Simulation summary

When CsYTe$_{3}$O$_{8}$ (R$\bar{3}$) is calculated with MS2, the a is 7.317 Å and the unit-cell edge length c is 29.031 Å. Measurements on CsYTe3O8 (R-3) find a = 7.377, c = 28.933 Å (298 K, diffraction). When MnNi intermetallic (P4/mmm) is calculated with optB86b-vdW, the a is 2.525 Å and the unit-cell edge length c is 3.564 Å. When it is measured, a = 2.6, c = 3.55 Å (L1_0, small primitive tetragonal cell). When Ag$_{10}$Au$_{2}$In$_{3}$Bi intermetallic (Pmmm) is calculated with DFT-r2SCAN, the a is 5.924 Å, the cell parameter along the b axis is 5.964 Å, the unit-cell edge length c is 8.578 Å, the ρ is 11.10 g cm⁻³ and the average nearest-neighbor distance is 2.937 Å. We ran DFT-r2SCAN on ScZrRh2 (Fm-3m) and found that its a is 6.498 Å, its ρ is 8.278 g cm⁻³, its average nearest-neighbor distance is 2.814 Å and its minimum interatomic distance is 2.814 Å.